DFT results

* VMo2S5Se (P3m1): r²SCAN+D3(BJ) (remark: without LO-TO splitting) highest zone-center phonon frequency 469 cm⁻¹
* orthorhombic MgNb2O6 (No. 38): HISS (remark: without LO-TO splitting) highest zone-center phonon frequency 1045 cm⁻¹ [experiment: MgNb2O6 (Pbcn): highest zone-centre phonon 906.8 cm⁻¹ (powder, doped, Raman)]
* trigonal Cs2PdC2 (No. 164): r²SCAN (remark: without LO-TO splitting) highest zone-center phonon frequency 1861 cm⁻¹ [experiment: highest zone-centre phonon 1841 cm⁻¹ (powder, Raman)]
* AgRu(PO4)2 (C2/m): r²SCAN (remark: without LO-TO splitting) highest zone-center phonon frequency 1140 cm⁻¹
* hexagonal La2O3 (P-3m1): r²SCAN (remark: without LO-TO splitting) highest zone-center phonon frequency 441 cm⁻¹ [experiment: highest zone-centre phonon 408 cm⁻¹ (single crystal, Raman spectroscopy)]
* Pb4GeSn3 (Cm): r²SCAN (remark: without LO-TO splitting) highest zone-center phonon frequency 185 cm⁻¹
* trigonal Y2TeO6 (No. 150): r²SCAN (remark: has imaginary modes; without LO-TO splitting) highest zone-center phonon frequency 761 cm⁻¹
* orthorhombic VRh (No. 65): GGA-PBEsol (remark: without LO-TO splitting) highest zone-center phonon frequency 313 cm⁻¹
* tetragonal V2RhAuNi8 (No. 115): MACE-MPA-0 (machine-learned potential) (remark: without LO-TO splitting) highest zone-center phonon frequency 394 cm⁻¹
* rhombohedral Sr3VAsO8 (No. 160): r²SCAN+D3(BJ)-ATM (remark: without LO-TO splitting) highest zone-center phonon frequency 902 cm⁻¹
* orthorhombic Ba5Ru2O10 (No. 20): r²SCAN (remark: without LO-TO splitting) highest zone-center phonon frequency 734 cm⁻¹
* tetragonal ZnHg4Se2Te3 (No. 119), at the lattice parameters of CdHg4Se2Te3: r²SCAN (remark: without LO-TO splitting) highest zone-center phonon frequency 167 cm⁻¹
* CuFeS2 (I-42d): r²SCAN (remark: without LO-TO splitting) highest zone-center phonon frequency 361 cm⁻¹
* cubic Cs2NaAlF6 (Fm-3m): GGA-PBEsol (remark: without LO-TO splitting) highest zone-center phonon frequency 521 cm⁻¹
* Ca2CdO3 (Immm): vdW-DF3-opt2 (remark: without LO-TO splitting) highest zone-center phonon frequency 722 cm⁻¹
* TaNi3Si5 (Imm2): MACE-MPA-0 (machine-learned potential) (remark: without LO-TO splitting) highest zone-center phonon frequency 334 cm⁻¹
* orthorhombic NbVO5 (No. 31), (001) in-plane biaxial strain of +1.6%: r²SCAN (remark: without LO-TO splitting) highest zone-center phonon frequency 1001 cm⁻¹
* tetradymite (Bi2Te2S) (R-3m): vdW-DF2 (remark: without LO-TO splitting) highest zone-center phonon frequency 176 cm⁻¹
* Al4PAs2Sb (P-4m2): r²SCAN (remark: without LO-TO splitting) highest zone-center phonon frequency 418 cm⁻¹
* tetragonal RbK2H2F (No. 139), (001) in-plane biaxial strain of +1.5%, no out-of-plane cell relaxation: GGA-PBEsol (remark: without LO-TO splitting) highest zone-center phonon frequency 737 cm⁻¹
* cubic Sr2RuAlO6 (No. 225): HSE12s (remark: not the ground state; without LO-TO splitting) highest zone-center phonon frequency 867 cm⁻¹
* trigonal TaW2MoP4 (No. 156): GGA-PBEsol (remark: without LO-TO splitting) highest zone-center phonon frequency 450 cm⁻¹
* monoclinic CoAsO4 (No. 12), (100) in-plane biaxial strain of +2.4%, no out-of-plane cell relaxation: r²SCAN+D3(BJ) (remark: without LO-TO splitting) highest zone-center phonon frequency 653 cm⁻¹
* rock-salt InP (No. 225), under uniaxial strain of -0.75% in the [111] direction: GFN1-xTB (tight binding) (remark: without LO-TO splitting) highest zone-center phonon frequency 239 cm⁻¹ [experiment: unstrained InP (zinc blende (B3), F-43m): highest zone-centre phonon 306.9 cm⁻¹ (confocal micro-Raman)]